Calculated properties

With AFQMC on the volume (with the RPA's size correction), we obtain for ZnAl₂O₄ spinel (#227) a bulk modulus from auxiliary-field quantum Monte Carlo of 228.7 GPa, a V_0 (AFQMC) of 9.49 Å^3/atom and a volume correction ΔV/V from AFQMC of 0.7 %. In experiments on it, the bulk modulus is 202 GPa (normal spinel, powder) and the volume is 9.46 Å³/atom (diffraction).